DFT results

[r²SCAN] ScPd in Pm-3m: average volume per atom = 17.9 Å3/atom [experimental value: volume 17.69 Å³/atom (diffraction)]
[HSE] BeP2N4 in Fd-3m: average volume per atom = 7.5 Å3/atom
[r2SCAN+rVV10] C28H26N4S4 in P-1: average volume per atom = 10.0 Å3/atom [experimental value: volume 10.55 Å³/atom (133 K, diffraction)]
[r2SCAN+rVV10] PuHg2Rb2Te4 in C2/m: average volume per atom = 35.8 Å3/atom
[rVV10] Hf3S3Se2Te in P3m1, +2.25% equibiaxial strain in (0001): average volume per atom = 25.9 Å3/atom
[r²SCAN] CuNaC2 in P4/mmm, uniaxial strain ∥ [100]: -0.5%: average volume per atom = 17.0 Å3/atom
[r²SCAN] V3B2 in P4/mbm: average volume per atom = 9.8 Å3/atom [experimental value: volume 10.02 Å³/atom (diffraction)]
[rev-vdW-DF2] TaTiVGe3 in Imm2: average volume per atom = 17.2 Å3/atom
[PET-OMAD-S (machine-learned potential)] Cd8PtCu3 in Pm-3m: average volume per atom = 20.0 Å3/atom
[LAK] wolframite-type indium orthoniobate: average volume per atom = 12.6 Å3/atom [experimental value: volume 11.96 Å³/atom (diffraction)]
[r²SCAN] SnNiLi2O4 in I-4m2: average volume per atom = 9.5 Å3/atom
[r2SCAN+D3(BJ)] AgSb2Br12 in P-1, +2.4% biaxial strain in the (001) plane: average volume per atom = 31.4 Å3/atom
[r2SCAN+rVV10] Mg10PtBi4 in I4/m: average volume per atom = 26.5 Å3/atom
[rev-vdW-DF2] ordered Hf0.6Zr0.4Se1.4Te0.6 in P3m1: average volume per atom = 26.6 Å3/atom
[r²SCAN] Be2SbI in I-42d: average volume per atom = 24.2 Å3/atom
[r²SCAN] Hf2VGe2 in P4/mbm: average volume per atom = 17.3 Å3/atom